* C3H3F3LiNO3S (space group P21/c): HSE06 calculated electronic band gap 8.14 eV
* AgVOF4 (space group P21/c): r²SCAN (remark: without LO-TO splitting) ω_max(Γ) 997 cm⁻¹; vs measured: highest zone-centre phonon 1008 cm⁻¹ (powder, 295 K, Raman)
* K3Pu2Se6Tl (space group C2/m): HSE06 calculated minimum direct band gap 0.61 eV
* Hf3InTi (space group Cmcm), (001) surface plane, t_film = 6.5 Å: r2SCAN+SOC calculated electronic band gap 0.00 eV
* europium monosilicide (EuSi) (space group Cmcm): r²SCAN bulk elastic modulus 54 GPa
* C7H11MnN5O7 (space group P-1): r2SCAN+rVV10 magnetic moment per atom 0.00 μ_B/atom
* RbCl, neutral Cl vacancy, rock-salt, charge 0, unpaired electrons: 1: RPA+ on r2SCAN's orbitals (remark: this method missed its lab check) E_f (μ = 1/2 E(Cl2), free molecule) 4.86 eV
* GeHfNi2 (space group P63/mmc): r²SCAN L* value 72, a* coordinate in CIELAB color space 0.00, yellowness (b*) 4, metric chroma C*ab 4
* PdGeRuO6 (space group P42nm): r²SCAN VB1–VB2 splitting in the spin channel of the VBM 0.03 eV
* Au2Sn7Sr3 (space group P2/m): r²SCAN average atomic basin volume of strontium from Bader analysis 20.5 Å^3, average atomic basin volume of gold from Bader analysis 29.3 Å^3, average atomic basin volume of tin from Bader analysis 31.1 Å^3
* HIO8S2 (space group P21/c): r2SCAN+rVV10 O 2p orbital occupancy per atom 4.7, normalized first moment of the occupied O 2p projected density of states about the VBM -3.30 eV
* K2TiSnO4 (space group Pmmn): r²SCAN electric field gradient Vzz at K 1.70 ×10²¹ V/m², asymmetry parameter η of the K EFG tensor 0.13, K quadrupolar coupling constant CQ (absolute value) 2.48 MHz, position of the highest-frequency peak in the potassium NQR spectrum 1.24 MHz, electric field gradient Vzz at Ti -4.85 ×10²¹ V/m², asymmetry parameter η of the Ti EFG tensor 0.17
* InNp2Pd2 (space group P4/mbm), (100) surface plane, t_film = 7.5 Å: LDA (remark: not the ground state) surface formation energy 1.68 J m⁻²
* GaGeSe5Sr2 (space group Cmc21): HSE06 calculated electronic band gap 0.00 eV
* Br9Cs3Mn2Pb (space group P-3m1): r2SCAN+U+rVV10 shifted to the HSE06 gap refractive index perpendicular to the c axis at 589 nm 2.00, refractive index for 589 nm light polarised parallel to the c-axis 2.01
* In6Pd4Y (space group I-42m): r²SCAN reflectance at a wavelength of 450 nm 58 %, reflectance at a wavelength of 550 nm 59 %, reflectance at a wavelength of 633 nm 57 %, reflectance at a wavelength of 650 nm 57 %
* AsCa4I2Sb (space group P2/m): r2SCAN + SOC hole-band spin splitting 0.00 meV, valence-band spin-splitting coefficient α 0.00 eV Å, spin splitting of the conduction band 0.00 meV, spin-splitting coefficient αCB 0.00 eV Å
* InO(OH) (space group Pmn21): r²SCAN D_calc 6.12 g/cm3, energy above the convex hull of competing phases -3 meV/atom, cohesive energy per atom 4.18 eV per atom; vs measured: density 6.25 g/cm³ (X-ray density)
* Ca4O3F2 (space group C2/m), electrons: HSE06 + SOC Seebeck coefficient (1e+18 cm⁻³ doping, 300 K) -416 μV/K, Seebeck coefficient (1e+19 cm⁻³ doping, 300 K) -224 μV/K, Seebeck coefficient (1e+20 cm⁻³ doping, 300 K) -75 μV/K
* Ag2HgO2 (space group P43212): r²SCAN average atomic basin volume of silver from Bader analysis 18.5 Å^3, average atomic basin volume of mercury from Bader analysis 20.3 Å^3, average atomic basin volume of oxygen from Bader analysis 11.8 Å^3
* Ca3Gd4O9 (space group R3): r²SCAN electron eff. mass (ab plane) 1.1 m0, electron m* (∥ c) 3.6 m0
* Au2LaPd4 (space group I4/mmm): r²SCAN volume-specific absorption cross-section σ_abs/V of a small sphere in H₂O (400–700 nm) 16 μm²/μm³, volume-specific absorption cross-section σ_abs/V of a small sphere in H₂O (700–1350 nm) 5.4 μm²/μm³
* barium tetragermanate-type BaO9Si4 (space group P321): r²SCAN average atomic basin volume of barium from Bader analysis 24.6 Å^3, average atomic basin volume of silicon from Bader analysis 2.7 Å^3, average atomic basin volume of oxygen from Bader analysis 14.3 Å^3
* Sr3ScIn12 (space group P4/mmm): r²SCAN E_f -0.38 eV per atom